cubic HfZrMoCu in F-43m, in the unit cell of HfZrMoIr by HSE06 hybrid DFT -> calculated Eg 0.00 eV
monoclinic Co3(P2O7)2 in P2_1/c by HSE06 hybrid DFT -> largest sphere-integrated Co moment magnitude 3.12 μ_B, largest sphere-integrated O moment magnitude 0.11 μ_B
monoclinic CoTeCl in C2/m by r2SCAN+rVV10 -> mh* (DOS) 10 m_e, valence-band effective DOS at 300 K 8.2e+20 cm^-3, valence-band separation Ev1 − Ev2 0.19 eV
orthorhombic ZrTa14Nb in Cmmm by r2SCAN meta-GGA -> Vzz at the Zr nucleus -1.87 ×10²¹ V/m², zirconium electric field gradient (EFG) asymmetry parameter 0.70, abs(CQ) for Zr 7.95 MHz, highest NQR transition frequency for Zr 2.21 MHz, Vzz at the Nb nucleus 2.70 ×10²¹ V/m², niobium electric field gradient (EFG) asymmetry parameter 0.69
SrAgGa6 in P4/mmm, (101) surface, ending in half a plane of Sr over Ga by r2SCAN meta-GGA -> surface energy σ 0.88 J m⁻²
Ba2Au4Zn3Ge in P-4m2 by r2SCAN meta-GGA -> imaginary part of the interband dielectric function at 3 eV 5.6, imaginary part of the interband dielectric function at 5 eV 5.5
monoclinic CoNb4C2S4 in P2/m by r2SCAN meta-GGA -> g(EF) 0.27 per eV per atom
monoclinic Tl2ReCl2F4 in C2/m by r2SCAN+rVV10 -> absolute value of the spin moment μS at the Re site (SOC included) 1.38 μ_B
monoclinic La3B2N5 in P2_1/c by r2SCAN meta-GGA -> nearest-neighbour bond length d(B–N) 1.42 Å, nearest-neighbour bond length d(La–N) 2.43 Å
tetragonal NiIrZn2 in P4/mmm by r2SCAN meta-GGA -> unscreened plasma frequency 5.6 eV, root-mean-square Fermi velocity 0.73 ×10⁶ m/s, DOS at EF summed over both spin channels 0.28 per eV per atom, Eliashberg coupling constant λ 0.11, transport EPC parameter 0.13, λtr-weighted median phonon energy 12 meV
tetragonal Zr2Ge in I4/mcm by HSE06 hybrid DFT -> lowest zone-center optical phonon frequency (negative if imaginary) 128.5 cm^-1
SiS2-type BeBr2 by r2SCAN+D3 -> a 5.524 Å, length of lattice vector b 10.417 Å, lattice parameter c 5.521 Å [measured: a = 5.569, b = 10.405, c = 5.543 Å (diffraction, on the paper's own axes)]
triclinic BiHgN in P-1 by r2SCAN+rVV10 -> g(EF) 0.17 per eV per atom
monoclinic C12H13BN8 in P2_1 by r2SCAN+rVV10 -> enthalpy of formation -0.09 eV/atom
monoclinic Sr2InTaO6 in P2_1/c by r2SCAN+rVV10 -> calculated Eg 4.85 eV [measured: band gap = 3.84 eV (powder, diffuse reflectance)]
calcium stannate (010) [Pnma] covered by scandium fluoride (100) [Pm-3m] by r2SCAN+rVV10 with HSE06 band edges -> valence band offset of ScF3 with respect to CaSnO3 -2.34 eV, conduction band offset of ScF3 with respect to CaSnO3 2.24 eV